* triclinic copper(II) tungstate in P-1: rVV10 spin moment of Cu 0.57 μB; vs experiment: ordered moment 0.67 μB (triclinic cuproscheelite, for Cu)